DFT results

According to r2SCAN, ScAu<sub>4</sub>Zn<sub>2</sub>Al (R-3m) has an average Sc Bader charge of 1.68 e, an average Au Bader charge of -1.13 e, an average Zn Bader charge of 0.47 e and an average Al Bader charge of 1.91 e. According to PBEsol+DMFT, BaVS<sub>3</sub> (Pm-3m) has a long-time d-shell moment in the paramagnet (maximum over sites) of 0.559 Bohr magnetons, a maximum instantaneous local moment of a d shell of 1.864 Bohr magnetons and a quasiparticle mass renormalization of 1.503. At the r²SCAN+rVV10 level, CaBi2 (Cmcm) shows a lattice constant a of 4.734 Å, a cell parameter along the b axis of 17.195 Å and a unit cell dimension c of 4.503 Å. Experimentally, it has a = 4.696, b = 17.081, c = 4.611 Å (orthorhombic ZrSi2 type, 300 K, powder XRD, on the paper's own axes). At the r2SCAN level, Se substituting for O in non-crystalline SiO<sub>2</sub> (average over substitution sites, Fermi energy at E<sub>v</sub>, elemental references trigonal selenium and isolated O<sub>2</sub> molecules) (remark: the same calculation in HSE06 failed its lab check; a learned potential made the glass) shows a formation energy E^f[X^q] at q = +2 of 3.63 eV, a formation energy E^f[X^q] at q = +1 of 3.19 eV, a formation energy E^f[X^q] at q = 0 of 4.28 eV and a formation energy E^f[X^q] at q = -1 of 10.67 eV. At the r2SCAN level, Ni<sub>15</sub>Zn<sub>4</sub>Ge (P4/mmm) shows a resistivity–mean free path product along the worst axis of 16.9 ×10⁻¹⁶ Ω m² and a transport spin polarization P<sub>t</sub> of 22 %. According to r²SCAN+U, MgNi<sub>2</sub>O<sub>3</sub> (P-3m1) has an E_above_hull of 11 meV/atom and a crystal density of 5.71 g/cc. At the HSE06 level, BaYPd<sub>2</sub>Ga<sub>2</sub> (P-3m1) shows a K<sub>0</sub> of 61 GPa. At the rigid-ion Morse (force field) level, theta-Al<sub>2</sub>O<sub>3</sub> (under biaxial strain of +2% in the (001) plane, other dimensions fixed) shows an energy difference ΔE with respect to the unstrained lattice of 10.27 meV/atom and an average in-plane stress (σ<sub>xx</sub> + σ<sub>yy</sub>)/2 (tensile > 0) of 8.920 GPa. At the PBEsol level, AgHg<sub>2</sub>InTe<sub>4</sub> (I-42m) shows a polycrystalline shear modulus in the Voigt-Reuss-Hill approximation of 14.24 GPa, a Hill Young's modulus E<sub>H</sub> of 38.51 GPa, an elastic stiffness constant C<sub>11</sub> of 54.47 GPa, an elastic stiffness constant C<sub>12</sub> of 37.70 GPa, an elastic stiffness constant C<sub>13</sub> of 37.79 GPa and an elastic stiffness constant C<sub>33</sub> of 54.06 GPa. At the r2SCAN level, AgTe2O6 (P-31m) shows an O 2p orbital occupancy per atom of 4.8 and an oxygen 2p band centre (filled states only, Fermi level at zero) of -5.38 eV. According to r²SCAN shifted to the HSE06 gap, RuMo<sub>2</sub>Se<sub>4</sub> (P-1) has a refractive index n (λ → ∞) of 3.95, a high-frequency dielectric constant of 15.6, a real part of the complex refractive index at 589 nm of 4.24, a birefringence in the long-wavelength limit of 0.306, a Δn(589 nm) of 0.860 and a direct absorption edge (α = 1 μm⁻¹) of 0.93 eV. At the r2SCAN level, Cr in dilute solid solution in C49 TiSi<sub>2</sub> (Cmcm) (remark: it replaces Ti; with a chemical potential of -1.64 eV for the replaced atom) shows a dissolution energy from the elemental solute of 0.47 eV. According to r2SCAN, Zr<sub>2</sub>Ni<sub>3</sub>AgAl<sub>2</sub> (P3m1) has a volume-normalised absorption cross-section of a small spherical particle in water over 400–700 nm of 11 μm²/μm³ and a volume-normalised absorption cross-section of a small spherical particle in water over 700–1350 nm of 7.0 μm²/μm³. At the r2SCAN level, Sr<sub>6</sub>SnO<sub>8</sub> (Fm-3m) shows an average on-site force constant of Sr of 125 N/m, an average on-site force constant of Sn of 344 N/m and an average on-site force constant of O of 119 N/m. According to PBEsol, wurtzite CdTe (P6<sub>3</sub>mc) (shear strain of +1.2% between the [11-20] and [1-100] directions) has a theoretical minimum vertical band gap of 0.691 eV. Experimentally, CdTe (P63mc) has a band gap of 1.47 eV (film, UV-Vis absorption). At the HSEsol level, MgZnGe<sub>2</sub>As<sub>4</sub> (I-4) shows a V/N of 23.1 A^3/atom. At the r2SCAN level, Ca<sub>2</sub>Au<sub>6</sub>Sn (P-3m1) shows a plasma frequency ω<sub>p</sub> of 5.08 eV, an rms band velocity at the Fermi level of 8.46 ×10⁵ m/s, a product of electrical resistivity ρ and carrier mean free path λ of 16.9 ×10⁻¹⁶ Ω m², a minimum plasma frequency of 3.87 eV, a largest principal plasma frequency of 5.58 eV and a figure of merit ρλ along the optimal transport axis of 14.4 ×10⁻¹⁶ Ω m². According to r²SCAN with HSE06 band edges, trimolybdenum silicide on a Cd<sub>2</sub>SeTe(001) substrate (remark: this method failed a lab check: a barrier's change between two contacts on one III–V crystal; this method failed a lab check: a barrier's change between two nitrides or other such compounds on Si or Ge) has a Schottky barrier height for electrons of 0.15 eV and a Schottky barrier height for holes of 0.95 eV. At the r²SCAN+rVV10 level, PtO2 on In2Se3-tet shows an adhesion energy of 14.24 meV/Å^2 and an interfacial distance of 3.008 Å. According to r2SCAN, stannite Cu<sub>2</sub>ZnGeSe<sub>4</sub> has a K<sub>0</sub> of 68 GPa. At the PET-OMAD-S (machine-learned potential) level, CdMg3Zn4Se8 (P3m1) shows a K<sub>0</sub> of 54 GPa. At the r²SCAN+U level, Tl2PbNpI8 (P2/m) shows an average Tl Bader charge of 0.62 e, an average Pb Bader charge of 1.05 e, an average Np Bader charge of 1.94 e and an average I Bader charge of -0.53 e. According to r²SCAN+rVV10 with HSE06 band edges, a P4<sub>2</sub>/mnm ruthenium dioxide (100) contact to I4/mmm lanthanum oxytelluride (103) (remark: this method failed a lab check: a barrier's change between two metals on one substrate) has a Schottky barrier height for electrons of 2.54 eV and a Schottky barrier height for holes of 0.08 eV. According to r2SCAN, LuTaO<sub>4</sub> (I4<sub>1</sub>/a) has a main component V<sub>zz</sub> of the EFG tensor at Lu of -2.68 ×10²¹ V/m², an electric field gradient asymmetry η at the lutetium nucleus of 0.00, a Lu quadrupolar coupling magnitude of 226 MHz, a highest zero-field quadrupole resonance frequency of the Lu nuclei of 48.4 MHz, a main component V<sub>zz</sub> of the EFG tensor at Ta of 22.2 ×10²¹ V/m² and an electric field gradient asymmetry η at the tantalum nucleus of 0.00. According to r2SCAN, HfTiNbPd (P4mm) has a main component V<sub>zz</sub> of the EFG tensor at Hf of 7.12 ×10²¹ V/m², an electric field gradient asymmetry η at the hafnium nucleus of 0.00, a Hf quadrupolar coupling magnitude of 580 MHz, a highest zero-field quadrupole resonance frequency of the Hf nuclei of 124 MHz, a main component V<sub>zz</sub> of the EFG tensor at Ti of 1.65 ×10²¹ V/m² and an electric field gradient asymmetry η at the titanium nucleus of 0.00. According to r2SCAN, Ni3In (Pm-3m) has a K<sub>0</sub> of 173 GPa. According to r²SCAN+U, Mg<sub>30</sub>CrVO<sub>32</sub> (P4/mmm) has an average Mg Bader charge of 1.74 e, an average Cr Bader charge of 1.42 e, an average V Bader charge of 1.44 e and an average O Bader charge of -1.72 e. At the r²SCAN+rVV10 shifted to the HSE06 gap level, ordered LiI<sub>0.75</sub>Br<sub>0.25</sub> (Pmn2<sub>1</sub>) shows a RI at 589 nm (along a) of 1.82, a refractive index n<sub>b</sub> at 589 nm of 1.82 and a n<sub>c</sub>(589 nm) of 1.83. At the r²SCAN+rVV10 level, NaGe<sub>3</sub>P<sub>3</sub> (Pmc2<sub>1</sub>) shows a heat of formation of -0.19 eV atom⁻¹. At the HSE06 level, BeSiSb<sub>2</sub> (I-42d) shows a theoretical energy gap of 0.92 eV. According to vdW-DF3-opt1, the (010) surface of Ca3Zn2Ge4 (C2/m) (8.4 Å film) (remark: doubtful: it includes the strain energy of another functional's geometry) has a surface energy of 0.96 J/m^2. According to PET-MAD-S 1.6 (machine-learned potential), AgAu6In (P-6m2) has a heat of formation of -0.08 eV atom⁻¹.